First-principles data

crystal	symmetry	case	method	volume [Å3/atom]	experiment
RbGeBrF3	P1	-	r²SCAN	21.3	-
Zn2Pb intermetallic	Fm-3m	-	LDA	21.9	-
CsNa3(N3)4	C2/m	-	r²SCAN	16.6	-
CaZn2As2	P-3m1	-	revTPSS	20.5	volume 21.03 Å³/atom (diffraction)
Ti3HgN	Cmcm	-	r²SCAN	14.7	-
potassium tin selenide K2SnSe3	Pnma	-	r²SCAN+rVV10	31.2	-
Ba2Ca2P2O	I4/mmm	-	r²SCAN+rVV10	25.4	-
lanthanum iridium oxide LaIrO3	Pnma	-	r²SCAN	12.7	-
Re3SiAs6	R-3m	-	r²SCAN+rVV10	16.5	-
calcium zinc silicide Ca3Zn4Si2	C2	spin polarization neglected	r²SCAN	19.9	-
Pb2RhF7	P21/c	-	r²SCAN	14.6	volume 14.57 Å³/atom (diffraction)
scandium gold germanide ScAuGe	P63mc	-	GGA-PBE	19.0	volume 18.34 Å³/atom (diffraction)